DFT results

The (010) surface of Ba2CaUO6 in P21/c (ending in O over O and Ba2CaUO2) was studied in r2SCAN, where its position of filled surface states above the valence band edge equals 0.82 eV and its azimuthally averaged tensile surface stress equals -0.4 N/m.
Sr3SnS4 in Pmm2, #25 was studied in r²SCAN with spin–orbit coupling, where its VB spin splitting equals 0.00 meV, its spin-splitting parameter α of the valence band equals 0.14 eV Å, its conduction-band spin splitting equals 62 meV and its conduction-band spin-splitting constant α equals 1.0 eV Å.
Within r2SCAN, Ga2AlP3 in I-4m2, #119 (external pressure of 4.5 GPa) is found to have a wavenumber of the lowest-lying optical phonon at the Brillouin zone centre (negative if imaginary) of 102.9 cm^-1, an average lattice thermal conductivity at room temperature of 58.30 W/mK, a κL (⊥ c, 300 K) of 62.15 W/mK and an average κL at room temperature (isotopically pure) of 60.13 W/mK.
Tl2CaPtO6 in P21/c was studied in r2SCAN, where its minimum platinum–oxygen bond distance d_min equals 1.97 Å, its minimum calcium–oxygen bond distance d_min equals 2.23 Å and its minimum thallium–oxygen bond distance d_min equals 2.23 Å.
As measured, CsPbBrCl2 (alloy, Pnma) has a band gap of 2.88 eV. CsPbBrCl2 in P4/mbm, #127 was studied in HSE06, where its calculated band gap equals 2.6 eV.
Within r2SCAN, Ca4AlSn3 in Pmm2 is found to have a minimum aluminum–tin bond distance d_min of 2.79 Å, a Sn–Sn nearest-neighbor distance of 2.90 Å, a minimum calcium–tin bond distance d_min of 3.24 Å and a minimum calcium–aluminum bond distance d_min of 3.28 Å.
MoAg4 in I4/m, #87 was studied in MACE-MPA-0 (machine-learned potential), where its K0 equals 101 GPa.
SnGe2Se3 in P2_1/m, #11 was studied in r²SCAN+rVV10, where its ΔEf equals -0.3 eV per atom.
Within r2SCAN, Hf4Co3Rh in R-3m is found to have a g(EF) of 0.41 per eV per atom.
Sr3Fe2ZrO9 in P-3m1, #164 was studied in r²SCAN+U, where its principal EFG component Vzz at the Fe site equals 0.34 ×10²¹ V/m², its (Vxx − Vyy)/Vzz at the Fe site equals 0.00, its principal EFG component Vzz at the Zr site equals -1.71 ×10²¹ V/m², its (Vxx − Vyy)/Vzz at the Zr site equals 0.00, its abs(CQ) for Zr equals 7.29 MHz and its highest nuclear quadrupole resonance frequency of zirconium equals 2.19 MHz.
SrPd2Bi2 in P21/m was studied in r²SCAN+rVV10, where its Im ε_inter at ħω = 3 eV equals 9.0 and its Im ε_inter at ħω = 5 eV equals 7.1.
Ca2Mg3Zn4 in C2/m, #12 was studied in r2SCAN, where its unscreened intraband plasma energy equals 5.14 eV, its unscreened plasma energy (minimum over polarisation directions) equals 4.60 eV, its first (lowest) plasmon energy equals 11.08 eV, its −ε1/ε2 at 633 nm equals 1.4, its absorptance averaged over the solar spectrum in the opaque limit equals 22 % and its daylight transmittance of a 10 nm film equals 31 %.
Te on Cd's site in MgCdTe2 in R3m was studied in r²SCAN+rVV10 with HSE06 band edges (remark: further charges may be stable), where its number of unpaired electrons (q = +2) equals 0.00, its number of unpaired electrons (q = +1) equals 1, its number of unpaired electrons (q = 0) equals 0.00 and its number of unpaired electrons (q = -2) equals 0.00.
Te3Se4 in C2/m, #12 was studied in HSE06, where its calculated fundamental gap including spin–orbit effects equals 0.00 eV.
In the lab, Y2Ti2O7 (Fd-3m) shows a C11 of 329.5 GPa (single crystal, resonant ultrasound spectroscopy). Within B3LYP, pyrochlore Y2Ti2O7 in Fd-3m, #227 is found to have a G_iso of 108 GPa, a polycrystalline elastic modulus E of 273 GPa, a Poisson's ratio (polycrystalline average) of 0.269, a C11 of 357 GPa, a C12 of 117 GPa and a C13 of 117 GPa.
Within r2SCAN, ZrTaB4 in P6/mmm, #191 is found to have an Im ε_inter at ħω = 0.5 eV of 28, an Im ε_inter at ħω = 0.75 eV of 35, an Im ε_inter at ħω = 1 eV of 27, an Im ε_inter at ħω = 1.25 eV of 20, an Im ε_inter at ħω = 1.5 eV of 18 and an Im ε_inter at ħω = 2 eV of 15.
La3Cu4Si4 in Immm, #71 was studied in r2SCAN, where its La 5d contribution to N(EF) in states per eV per La atom equals 0.67, its La 4f contribution to N(EF) in states per eV per La atom equals 0.063, its Cu 3d contribution to N(EF) in states per eV per Cu atom equals 0.10 and its Si 3p contribution to N(EF) in states per eV per Si atom equals 0.29.
Within r2SCAN, the (111) surface of Zr3Zn2O in P4132 is found to have a surface energy of 1.7 J/m².
Na2SrZrCl8 in P2/m, #10 was studied in r²SCAN+rVV10, where its ΔEf equals -2.3 eV per atom.
MnRuSn in P21/m was studied in r2SCAN, where its average volume per atom equals 16 Å³/atom.
RbNiPaSe3 in Cmcm, #63 was studied in r²SCAN+rVV10, where its ΔE_hull equals 0.0 meV/atom, its cohesive energy of the solid equals 4.82 eV per atom, its crystal density equals 6.49 g/cm^3 and its formation energy per atom including spin-orbit coupling equals -1.374 eV per atom.
Hf2Pd2Au2InAl in P-4m2 was studied in r2SCAN, where its Hf 5d contribution to N(EF) in states per eV per Hf atom equals 0.80, its Pd 4d contribution to N(EF) in states per eV per Pd atom equals 0.22, its Au 5d contribution to N(EF) in states per eV per Au atom equals 0.12, its In 5s contribution to N(EF) in states per eV per In atom equals 0.027, its In 5p contribution to N(EF) in states per eV per In atom equals 0.25 and its Al 3p contribution to N(EF) in states per eV per Al atom equals 0.35.
Within r²SCAN+rVV10, YSc4Sb5 in Immm, #71 is found to have a CIELAB lightness L* of 72, an a* value of 1, a color parameter b* of 0.00 and a C* of 1.
Co5Al2Te3 in P4/mmm was studied in r²SCAN+rVV10 (remark: the magnetic order is undecided), where its magnetic moment equals 0.0 μ_B/atom.